At the DFT (r2SCAN) level, orthorhombic LaPd6Si6 (space group #72) shows a unscreened plasma energy of free electrons of 2.87 eV, a least unscreened plasma energy over polarisations of 2.33 eV, a lowest plasmon of 16.40 eV, a sunlight absorbed by an opaque piece of 46 %, a daylight through a 10 nm film of 23 % and a width of hyperbolic range of 0.00 eV.
According to r2SCAN+rVV10, rhombohedral niobium diselenide (NbSe2) (space group #166) has a unscreened plasma energy of free electrons of 4.04 eV, a least unscreened plasma energy over polarisations of 1.79 eV, a lowest plasmon of 20.41 eV, a sunlight absorbed by an opaque piece of 56 %, a daylight through a 10 nm film of 67 % and a width of hyperbolic range of 0.44 eV. Measurements on NbSe2 (P63/mmc) find a plasma energy of 2.71 eV (in the basal plane, conductivity sum rule to 8).
According to DFT (r2SCAN), orthorhombic Ga3Hf4Ir (space group #25) has a unscreened plasma energy of free electrons of 3.49 eV, a least unscreened plasma energy over polarisations of 2.22 eV, a lowest plasmon of 16.85 eV, a plasmonic quality −ε1/ε2 at 633 nm of 0.14, a sunlight absorbed by an opaque piece of 43 % and a daylight through a 10 nm film of 28 %.
At the DFT (r2SCAN) level, tetragonal As2SbZr5 (space group #140) shows a unscreened plasma energy of free electrons of 2.14 eV, a least unscreened plasma energy over polarisations of 1.96 eV, a lowest plasmon of 17.99 eV, a plasmonic quality −ε1/ε2 at 633 nm of 0.07, a sunlight absorbed by an opaque piece of 46 % and a daylight through a 10 nm film of 30 %.
According to DFT (r2SCAN), tetragonal LaMg6Si2 (space group #123) has a unscreened plasma energy of free electrons of 3.83 eV, a lowest plasmon of 12.69 eV, a plasmonic quality −ε1/ε2 at 633 nm of 0.32, a sunlight absorbed by an opaque piece of 32 %, a daylight through a 10 nm film of 17 % and a width of hyperbolic range of 0.00 eV.
According to DFT (r2SCAN), hexagonal As3Mo3Sr2 (space group #187) has a unscreened plasma energy of free electrons of 1.78 eV, a least unscreened plasma energy over polarisations of 0.91 eV, a lowest plasmon of 13.84 eV, an interband onset of 0.59 eV, a sunlight absorbed by an opaque piece of 58 % and a daylight through a 10 nm film of 27 %.
At the r2SCAN+rVV10 level, tetragonal Bi2CaGa (space group #123) shows a unscreened plasma energy of free electrons of 6.76 eV, a least unscreened plasma energy over polarisations of 4.27 eV, a lowest plasmon of 12.82 eV, a plasmonic quality −ε1/ε2 at 633 nm of 1.1, a sunlight absorbed by an opaque piece of 23 % and a daylight through a 10 nm film of 21 %.
At the DFT (r2SCAN) level, MgNi7As2 (space group I4/mmm) shows a unscreened plasma energy of free electrons of 3.68 eV, a least unscreened plasma energy over polarisations of 3.59 eV, a lowest plasmon of 18.24 eV, a plasmonic quality −ε1/ε2 at 633 nm of 0.38, a sunlight absorbed by an opaque piece of 37 % and a daylight through a 10 nm film of 25 %.
At the r2SCAN+rVV10 level, LaSn2Sb2 (space group Cmcm) shows a unscreened plasma energy of free electrons of 4.07 eV, a least unscreened plasma energy over polarisations of 1.43 eV, a lowest plasmon of 14.13 eV, a plasmonic quality −ε1/ε2 at 633 nm of 0.19, a sunlight absorbed by an opaque piece of 34 % and a daylight through a 10 nm film of 17 %.
According to DFT (r2SCAN), tetragonal Au4InPd5 (space group #123) has a unscreened plasma energy of free electrons of 5.16 eV, a least unscreened plasma energy over polarisations of 4.80 eV, a plasmonic quality −ε1/ε2 at 633 nm of 0.61, a sunlight absorbed by an opaque piece of 34 %, a daylight through a 10 nm film of 30 % and a width of hyperbolic range of 0.00 eV.
According to DFT (r2SCAN), CTi2Tl MAX phase has a unscreened plasma energy of free electrons of 3.58 eV, a least unscreened plasma energy over polarisations of 1.79 eV, a lowest plasmon of 12.17 eV, a sunlight absorbed by an opaque piece of 46 %, a daylight through a 10 nm film of 22 % and a width of hyperbolic range of 0.00 eV.
According to r2SCAN+rVV10, trigonal As2BaPd2Sr (space group #164) has a unscreened plasma energy of free electrons of 4.46 eV, a least unscreened plasma energy over polarisations of 1.02 eV, a lowest plasmon of 3.20 eV, a width of clear window above plasmon of 0.00 eV, a sunlight absorbed by an opaque piece of 50 % and a daylight through a 10 nm film of 54 %.